DFT results

formula, symmetry, system, method, remark, result, experimental value
CaxLa1−xVO3 (x = 0.75), #62, statistically disordered mixed crystal, r²SCAN+U, -, heat of formation -3.03 eV/atom, -
InSb2S4Cl, C2/m, "S vacancy, site 4i at 0.04 0 0.22", HSE06 hybrid DFT, further charges may be stable, (2+/2−) transition level above the valence band 1.48 eV; (2+/2−) transition level below the conduction band 0.72 eV, -
orthorhombic Fe2IrCu, #65, -, r2SCAN meta-GGA, -, shortest Fe–Cu distance 2.59 Å; shortest Fe–Ir distance 2.59 Å, -
orthorhombic InAl4P3As2, #44, -2.4% biaxial strain in the (001) plane, GFN1-xTB (tight binding), -, lowest optical phonon frequency at Γ (imaginary shown as negative) 49.43 1/cm, -
triclinic C14H24Cu2O18, #2, -, r²SCAN+rVV10, -, hole effective mass at 9° from the c axis 21 m_0; effective mass of holes at 26° to the a-axis 37 m_0, -
triclinic K2ScP2S7, #2, -, r²SCAN+rVV10, -, ratio of bulk modulus to shear modulus 2.18; longitudinal sound velocity v_L 4.16 km s⁻¹; shear-wave speed c_s 2.22 km s⁻¹; average speed of sound 2.48 km s⁻¹; Debye temperature (Θ_D) 254 K; κ_min 0.57 W/(m·K), -
pyrolusite (MnO2), -, -, HSE06 hybrid DFT, -, largest absolute integrated magnetization in any Mn atomic sphere 2.56 μB, ordered moment = 2.34 μB (for Mn)
monoclinic C17H16O3, #4, -, r²SCAN+rVV10, -, computed direct band gap 2.41 eV, -
amorphous HfO2–crystalline Nb3ZrN4 interface, -, -, r²SCAN with HSE06 band edges, a learned potential made the glass; doubtful, Schottky barrier Φ_p 4.376 eV, -
tetragonal ScIn3S6, #141, -, r2SCAN meta-GGA, -, net magnetization 0.00 μB per atom, -
trigonal NaSmMgCl6, #163, -, r²SCAN+rVV10 shifted to the HSE06 gap, -, long-wavelength refractive index 1.71; electronic dielectric constant 2.92; n(589 nm) 1.73; birefringence Δn at long wavelengths 0.030; 589 nm birefringence 0.032; Abbe number (ν_d) 43, -
orthorhombic MnFeB, #63, -, r2SCAN meta-GGA, -, EFG tensor eigenvalue V_zz for Mn 1.33 ×10²¹ V/m²; η_Q(Mn) 0.16; absolute value of eQV_zz/h at the manganese nucleus 10.6 MHz; position of the highest-frequency peak in the manganese NQR spectrum 3.17 MHz; EFG tensor eigenvalue V_zz for Fe -0.51 ×10²¹ V/m²; η_Q(Fe) 0.02, -
monoclinic Li4MnIrO6, #5, -, r²SCAN+U, -, net magnetization 0.00 μB per atom, -
hexagonal TaRhPt, #194, -, r2SCAN meta-GGA, -, lowest optical phonon frequency at Γ (imaginary shown as negative) 60.94 1/cm, -
rhombohedral GaSb3(PO4)6, #146, -, r2SCAN meta-GGA, -, r.m.s. amplitude of thermal vibration of Ga along the c-axis at T = 298 K 0.067 Å; u_rms of Ga perpendicular to c at 298 K 0.069 Å; r.m.s. amplitude of thermal vibration of Sb along the c-axis at T = 298 K 0.061 Å; u_rms of Sb perpendicular to c at 298 K 0.060 Å; r.m.s. amplitude of thermal vibration of P along the c-axis at T = 298 K 0.069 Å; u_rms of P perpendicular to c at 298 K 0.065 Å, -
MgBe2N2(0001) on ZnGa2O4(111), -, -, r²SCAN+rVV10, -, work per unit area to separate the interface into two free surfaces 2.55 J m-2; minimum atom–atom distance between film and substrate 1.64 Å; interface dipole Δ 1.13 eV, -